| Compound | Space group | Method | Remark | Result | experiment |
|---|---|---|---|---|---|
| Al1 Cu1 Ga2 La1 | I-4m2 | DFT-r2SCAN | - | mean atomic volume 19.1 Å³ per atom | - |
| Ge1 Ru2 Si1 | P4/mmm | DFT-r2SCAN | - | Ru-4d N(E_F) per eV per Ru atom 0.15; Ge-4s N(E_F) per eV per Ge atom 0.062; Ge-4p N(E_F) per eV per Ge atom 0.074; Si-3p N(E_F) per eV per Si atom 0.058 | - |
| Y24FeSi7 | Pm | DFT-r2SCAN | - | mean atomic volume 28.0 Å³ per atom | - |
| CaC2O4N4H6 | P21/c | r²SCAN+rVV10 | - | average Bader charge of Ca 1.64 e; average Bader charge of C 2.18 e; average Bader charge of O -1.33 e; average Bader charge of N -0.83 e; average Bader charge of H 0.44 e | - |
| Au5 Sc4 Ti1 | P4/mmm | r²SCAN with spin–orbit coupling | - | orbital moment μ_L of Ti for spins parallel to the a axis 0.010 Bohr magnetons | - |
| F8 Li1 Na1 Zn2 | C2/m | DFT-r2SCAN | - | VB1–VB2 splitting in the spin channel of the VBM 0.00 eV | - |
| Ni/InGaAs2(001) stack | - | r²SCAN with HSE06 band edges | this method failed a lab check: a barrier's change between two contacts on one III–V crystal; this method failed a lab check: a barrier's change between two nitrides or other such compounds on Si or Ge | Schottky barrier height for holes 0.47 eV | - |
| LaYSc4 | Cmcm | DFT-r2SCAN | - | mean atomic volume 28.1 Å³ per atom | - |
| Ge1 O4 Si1 | P21212 | AM05 | - | calculated direct gap E_g,dir 3.581 eV | - |
| 6H-Ba3SrTa2O9 | - | MACE-MPA-0 (machine-learned potential) | - | mean atomic volume 17.0 Å³ per atom | volume 16.35 Å³/atom (diffraction) |
| Al2 Fe1 Mn1 | Cmmm | DFT-r2SCAN | - | principal component of the electric field gradient at the manganese site 4.90 ×10²¹ V/m²; Mn-site field-gradient asymmetry parameter 0.12; absolute value of eQV_zz/h at the manganese nucleus 39.1 MHz; position of the highest-frequency peak in the manganese NQR spectrum 11.7 MHz; principal component of the electric field gradient at the iron site -3.19 ×10²¹ V/m²; Fe-site field-gradient asymmetry parameter 0.36 | - |
| Nb1 S3 Te3 Zr2 | Cm | r²SCAN+D3(BJ) | - | calculated bandgap energy 0.00 eV | - |